First-principles data

Within r²SCAN, orthorhombic barium magnesium silicide (Ba2Mg3Si4) [Cmcm, #63] is found to have an E_f of -0.30 eV/atom.
Within r2SCAN+rVV10, orthorhombic barium neodymium silver sulfide (BaNdAgS3) [Cmcm, #63] is found to have a density of states effective mass for electrons of 0.76 m₀, an effective density of states at the conduction band edge at 300 K of 1.6e+19 cm^-3, a splitting between the lowest and second-lowest conduction bands of 0.34 eV, an effective mass (holes) of 0.90 m₀, a hole density-of-states effective mass of 0.99 m₀ and an effective density of states for holes at T = 300 K of 2.5e+19 cm^-3.
Within HSE, Li2GeSiS4 [Pmn21] is found to have a computed E_gap of 2.46 eV.
triclinic C14H14Cl2CuN2 [P-1, #2] was studied in r2SCAN+rVV10, where its Cu-site Vzz equals -9.28 ×10²¹ V/m², its asymmetry parameter of the electric field gradient at Cu equals 0.03, its magnitude of the Cu quadrupole coupling constant equals 49.4 MHz and its highest Cu NQR frequency equals 24.7 MHz.
HfRh4In3 [I4/mmm] was studied in r²SCAN, where its mean atomic volume equals 16.6 Å³/atom.
orthorhombic Sn3S2Se [Immm, #71] (on the lattice of Pb3S2Se) was studied in r²SCAN, where its computed E_gap equals 0.00 eV.
Within r2SCAN+U, triclinic Al9CrO12(BO3)2 [P1, #1] is found to have a nearest-neighbour bond length d(B–O) of 1.36 Å, a nearest-neighbour bond length d(Al–O) of 1.73 Å and a nearest-neighbour bond length d(Cr–O) of 1.94 Å.
Cs6U5O12(AsO4)4 [P-1] was studied in r²SCAN, where its single-crystal elastic constant C24 equals 6.6 GPa, its single-crystal elastic constant C25 equals 8.3 GPa, its single-crystal elastic constant C26 equals 6.9 GPa, its single-crystal elastic constant C34 equals -2.3 GPa, its single-crystal elastic constant C35 equals 16.7 GPa and its single-crystal elastic constant C36 equals 5.3 GPa.
monoclinic RbCd(SCN)3 [P21/c, #14] was studied in r²SCAN, where its effective mass of electrons equals 2.60 m₀.
Within HSE, trigonal zinc nickel manganese fluoride (ZnNiMnF6) [P-31c, #163] is found to have a maximum absolute local magnetic moment on Mn (atomic-sphere integration) of 4.32 μB and a maximum absolute local magnetic moment on Ni (atomic-sphere integration) of 1.75 μB.
Experiment gives Sn (Fd-3m) a volume of 34.19 Å³/atom (diffraction). α-Sn [Fd-3m] was studied in r²SCAN, where its mean atomic volume equals 35.4 Å³/atom.
Within r²SCAN, Cs4Cu3F10 [C2] is found to have a nearest-neighbour bond length d(Cu–F) of 1.88 Å and a nearest-neighbour bond length d(Cs–F) of 3.01 Å.
Within r²SCAN, chalcopyrite ZnSiSb2 is found to have a directionally averaged hole effective mass (harmonic mean) of 0.121 m₀.
tetragonal hafnium titanium copper germanide (HfTiCu2Ge4) [P4mm, #99] was studied in r²SCAN, where its E_f equals -0.37 eV/atom.
orthorhombic radium protactinium fluoride (Ra2PaF11) [Ibam, #72] was studied in r²SCAN, where its Ra-site Vzz equals 29.3 ×10²¹ V/m², its asymmetry parameter of the electric field gradient at Ra equals 0.94, its Pa-site Vzz equals 42.5 ×10²¹ V/m² and its asymmetry parameter of the electric field gradient at Pa equals 0.29.
Within PET-OMAD-S+D3(BJ) (machine-learned potential), monoclinic W2MoS4Te2 [Cm, #8] is found to have a mean atomic volume of 18.5 Å³/atom.
Within r²SCAN, B1 ScS (at 600 K) is found to have an ω at 50% κph accumulation of 85 cm-1 and an ω at 90% κph accumulation of 125 cm-1.
Within r²SCAN, Sn3Si [P-1] is found to have a mean atomic volume of 31.3 Å³/atom.
Within HSE, a substitutional Pt impurity at the Ag site (site 2 of 2) in monoclinic LaAg4In8 intermetallic [C2/m, #12] (25% Pt) is found to have a D(E) averaged from about 0.4 eV below to about 0.4 eV above EF of 0.288 states/eV per atom.
the monoclinic Cd2Sb2AsCl(22-1) surface [C2/c, #15] was studied in r2SCAN+rVV10, where its surface energy γ equals 0.49 J m⁻².
Within r²SCAN, Ca3Mg [P4/mmm] is found to have an ε2^inter(0.5 eV) of 35, an ε2^inter(0.75 eV) of 25, an ε2^inter(1 eV) of 21, an ε2^inter(1.25 eV) of 9.4, an ε2^inter(1.5 eV) of 6.2 and an ε2^inter(2 eV) of 4.4.
Within r²SCAN, orthorhombic Zr6NbPd5 intermetallic [Immm, #71] is found to have a reflectivity (450 nm) of 49 %, a reflectivity (550 nm) of 56 %, a reflectivity (633 nm) of 62 % and a reflectivity (650 nm) of 65 %.
monoclinic Ba2Pt2In intermetallic [C2/c, #15] was studied in r²SCAN, where its small-sphere absorption in water over the 400–700 nm range equals 23 μm²/μm³ and its small-sphere absorption in water over the 700–1350 nm range equals 5.7 μm²/μm³.
In experiments on Na2S (Fm-3m), the volume is 23.39 Å³/atom (diffraction). Within DFT-LDA, antifluorite Na2S [Fm-3m] is found to have a mean atomic volume of 21.7 Å³/atom.